First-principles data

Calculations on PtNi3Si2 in P-6m2 with DFT-LDA yield a N(E) within ~0.2 eV of E_F of 0.560 states/eV per atom.
With HSE12, we obtain for lanthanum cobalt palladium phosphide (LaCoPdP2) in P4/nmm a N(E) within ~0.2 eV of E_F of 0.243 states/eV per atom.
With BEEF-vdW, we obtain for C3NbSi2 in Imm2 a N(E) within ~0.2 eV of E_F of 0.421 states/eV per atom.
With DFT (PBEsol), we obtain for iron aluminum boride (Fe2AlB2) in Cmmm (strained +1.8% in shear between [100] and [001]) a N(E) within ~0.2 eV of E_F of 0.508 states/eV per atom, a spin polarisation near the Fermi level of -11.35 %, a largest atomic spin magnetic moment of 1.208 Bohr magnetons, a strain energy of 1.683 meV per atom and a shear stress σ_s of 3.361 GPa. When unstrained Fe2AlB2 (orthorhombic Fe2AlB2 type, Cmmm) is measured, the ordered moment is 1.4 μB (for Fe, neutron powder diffraction).
Calculations on dimanganese boride in I4/mcm (at p = 8 GPa) with optB88-vdW yield a N(E) within ~0.2 eV of E_F of 0.784 states/eV per atom.
With r2SCAN meta-GGA, we obtain for the Fe-Pd compound Fe7Pd in Im-3m a N(E) within ~0.2 eV of E_F of 0.469 states/eV per atom, a spin polarisation near the Fermi level of -43.79 % and a largest atomic spin magnetic moment of 2.960 Bohr magnetons.
With LAK, we obtain for CrO in P-62m (remark: not the ground state) a N(E) within ~0.2 eV of E_F of 0.548 states/eV per atom, a spin polarisation near the Fermi level of 84.49 % and a largest atomic spin magnetic moment of 3.642 Bohr magnetons.
Calculations on the Sc-Ti-Pd compound Sc3TiPd4 in I4/mmm (biaxial ε_∥ = +2%, (001) plane) with TPSS yield a N(E) within ~0.2 eV of E_F of 0.977 states/eV per atom.
With r2SCAN meta-GGA, we obtain for the Sr-In compound Sr2In in P-62m (remark: doubtful) a N(E) within ~0.2 eV of E_F of 0.789 states/eV per atom.
Calculations on the Mg-Ir-Rh compound Mg6Ir2Rh in P-3m1 with SCAN+rVV10 yield a N(E) within ~0.2 eV of E_F of 0.328 states/eV per atom.
Calculations on the Ru-Cu-Al compound Ru2CuAl4 in R-3m with GAM yield a N(E) within ~0.2 eV of E_F of 0.554 states/eV per atom.
Calculations on the Nb-Co-Cu compound Nb2Co3Cu in R-3m with HSEsol (remark: doubtful: the cells may be in different spin or electronic states, so their differences needn't come from the stated change) yield a N(E) within ~0.2 eV of E_F of 0.594 states/eV per atom.
Calculations on the (001) surface of Y5InTe4 in I4/m (9.1 Å film) with HISS yield a N(E) within ~0.2 eV of E_F of 0.309 states/eV per atom.
Calculations on the Zn-Al compound ZnAl3 in Cmmm with DFT-LDA yield a N(E) within ~0.2 eV of E_F of 0.337 states/eV per atom and an average v_F of 12.06 10⁵ m/s.
With DFT-LDA, we obtain for the Ti-Ru-Cu compound TiRuCu4 in F-43m a N(E) within ~0.2 eV of E_F of 1.017 states/eV per atom.
Calculations on lanthanum palladium silicide (LaPdSi) in P-6m2 (-1.2% [1-100] uniaxial strain) with LAK yield a N(E) within ~0.2 eV of E_F of 0.643 states/eV per atom, an average v_F of 4.435 10⁵ m/s, a strain energy of 0.840 meV per atom and a uniaxial stress σ (positive in tension) of -0.973 GPa.
Calculations on calcium ruthenium rhodium germanide (Ca2RuRhGe2) in P-4m2 with revTPSS yield a N(E) within ~0.2 eV of E_F of 0.499 states/eV per atom.
With r2SCAN meta-GGA, we obtain for a (100) slab of calcium ruthenium rhodium carbide (CaRuRhC2) in I-4m2 (14.8-Å-thick slab) a N(E) within ~0.2 eV of E_F of 0.344 states/eV per atom.
With MS2, we obtain for the Mg-La-Cu-Ga compound MgLaCuGa in F-43m a N(E) within ~0.2 eV of E_F of 0.433 states/eV per atom and an average v_F of 6.351 10⁵ m/s.
With optB88-vdW, we obtain for a (101) slab of Ta-Sn compound TaSn2 in I4/mcm (10.8-Å-thick slab) a N(E) within ~0.2 eV of E_F of 0.589 states/eV per atom.
Calculations on the (101) surface of Zr5Al3 in I4/mcm (4.8 Å film) with r2SCAN meta-GGA yield a N(E) within ~0.2 eV of E_F of 1.019 states/eV per atom.
Calculations on ordered Ta0.375Nb0.625 in P4/mmm with DFT (PBEsol) yield a N(E) within ~0.2 eV of E_F of 1.411 states/eV per atom, a G_H of 47.75 GPa, a VRH-averaged elastic modulus E of 132.3 GPa, a stiffness matrix element C11 of 274.4 GPa, a stiffness matrix element C12 of 150.3 GPa and a stiffness matrix element C13 of 149.6 GPa.
With PBEsol+SOC, we obtain for TiPd2In in Fm-3m a N(E) within ~0.2 eV of E_F of 0.847 states/eV per atom and an average v_F of 2.903 10⁵ m/s.
With v2-sregTM, we obtain for a (100) slab of Sc-Pd-Ag compound ScPd5Ag2 in I4/mmm (9.9-Å-thick slab) a N(E) within ~0.2 eV of E_F of 0.504 states/eV per atom.